Computed values

| Compound | Space group | System | expt. | Method | Remark | Result |
|---|---|---|---|---|---|---|
| IrRuP | F-43m, No. 216 | - | - | DFT (r2SCAN) | - | ΔE_f -0.43 eV per atom |
| ordered In0.25Ga0.75Te0.5S0.5 | P3m1, No. 156 | S_Te^{×} (site 1 of 2), calculated in a cell of 32 atoms | - | r2SCAN+D3(BJ) | - | average outward relaxation of the first-neighbor shell around the defect -0.107 angstrom; maximum host-atom displacement 0.109 angstrom |
| HgRbF3 | R-3c, No. 167 | - | - | DFT (r2SCAN) | - | ΔE_f -2.00 eV per atom |
| Tl6Sr7Br2 | Fm-3m, No. 225 | - | - | r2SCAN+rVV10 | - | intraband plasma frequency maximised over crystal directions 2.11 eV; ħω_p,max − ħω_p,min 0.00 eV |
| Ir2Ca5N6 | I4/mmm, No. 139 | - | - | DFT-PBE | - | ΔE_f -0.59 eV per atom |
| CdNaSb | Pnma, No. 62 | - | - | r2SCAN+rVV10 with independent particles and HSE06's gap | - | ion-clamped dielectric constant within the independent-particle approximation (IPA) 13.09; spread of the absorption onset energy E_onset between polarisations 0.11 eV; photovoltaic efficiency limit for an absorber thickness of 500 nm 16.8 %; optical absorption coefficient α at 589 nm 17.53 per μm |
| K2TiB2O6 | R-3m, No. 166 | - | - | r2SCAN+rVV10 | - | bulk modulus K 97 GPa |
| delafossite LuAgO2 | - | - | - | DFT-PBE | - | total magnetic moment per atom 0.00 Bohr magnetons per atom |
| rock-salt magnesium oxide | - | +6.75% shear deformation between [001] and [110] | unstrained MgO (rock salt, Fm-3m): band gap 7.7 eV | hybrid DFT (HSE06) | - | calculated VBM–CBM gap 6.13 eV |
| ZrV2O7 (zirconium vanadate) | R-3, No. 148 | - | - | r2SCAN, of the electrons alone, at long wavelengths | - | refractive index 1.891; birefringence 0.036 |
| Ir4Os2Ta5Ge5 | I-4, No. 82 | - | - | DFT-PBE | - | volumetric mass density 14.33 g/cm^3; formation energy ΔE_cp relative to the most competing phases 104 meV/atom; cohesive energy per atom 6.98 eV per atom; density of states at the Fermi level 0.50 per eV per atom |
| KGeBr3 (potassium germanium bromide) | I4/mcm, No. 140 | - | - | r2SCAN+rVV10 | - | total magnetic moment per atom 0.00 Bohr magnetons per atom |
| MgRb3H5 | I4/mcm, No. 140 | - | MgRb3H5 (P4/ncc): volume 22.23 Å³/atom (diffraction) | DFT (r2SCAN) | - | cell volume per atom 21.2 Å³/atom |
| TiCrC2 | R-3m | - | - | DFT (r2SCAN) | - | N(E) within ~0.2 eV of E_F 0.470 states/eV per atom; ⟨v_F⟩ 2.965 10⁵ m/s |
| B2 AgSc | Pm-3m, No. 221 | - | - | DFT (r2SCAN) | - | volumetric mass density 6.37 g/cm^3; formation energy ΔE_cp relative to the most competing phases -23 meV/atom; cohesive energy per atom 3.71 eV per atom; density of states at the Fermi level 0.68 per eV per atom |
| WMnP | Pnma | - | - | DFT (r2SCAN) | - | ΔE_f -0.31 eV per atom |
| Pb2BaI6 | R-3, No. 148 | - | - | r2SCAN+rVV10 | - | calculated VBM–CBM gap 3.29 eV |
| AlB2-type niobium diboride | - | at 6 gigapascals | NbB2 (P6/mmm) at ambient pressure: resistivity 32 μΩ cm (300 K), electron–phonon coupling constant 0.36 (polycrystal, by McMillan's formula, McMillan formula from calorimetric Tc and Debye temperature); NbB2 (hexagonal, P6/mmm) at ambient pressure: resistivity 32 μΩ cm | DFT-PBEsol | - | phonon resistivity ρ_ph perpendicular to c at T = 300 K 7.837 μΩ·cm; phonon-limited electrical resistivity ρ_c at 300 K 7.547 μΩ·cm; e-ph coupling constant 0.653; electronic MFP λ_e (T = 300 K) 8.403 nm |
| NaNbN2 | Pna21 | - | - | DD-r2SCANH with spin-orbit coupling | - | minimum direct energy gap less the fundamental gap with the dielectric-dependent hybrid DD-r²SCANH 0.28 eV |
| TaTiC2 | P4/mmm | - | - | PET-OMAD-S (machine-learned potential) | - | G_VRH 171.1 GPa; modulus of elasticity (Hill average) 423.9 GPa; elastic constant C11 489.2 GPa; elastic constant C12 217.1 GPa; elastic constant C13 100.0 GPa; elastic constant C33 623.7 GPa |
| ThP2S6 | P42/m | - | - | the Bethe-Salpeter equation (on r2SCAN's bands) | - | total oscillator strength of the lowest bright exciton 2.31 per nm³; ΔE_ST 88.2 meV; lowest bright exciton oscillator strength for optimally polarised light 3.5 per nm³; lowest singlet exciton binding energy from the Bethe–Salpeter equation 0.668 eV; splitting between the lowest singlet and the lowest bright exciton 294 meV |
| Cr2LiAsO6 | R3, No. 146 | - | - | r2SCAN+U | - | cell volume per atom 9.4 Å³/atom |
| WSTe | - | sheet | - | HSE06@PBE | doubtful | ionization potential (IP) 5.91 eV |
| BiAsTeSe2 | R3m, No. 160 | - | - | rev-vdW-DF2 | - | total magnetic moment per atom 0.00 Bohr magnetons per atom |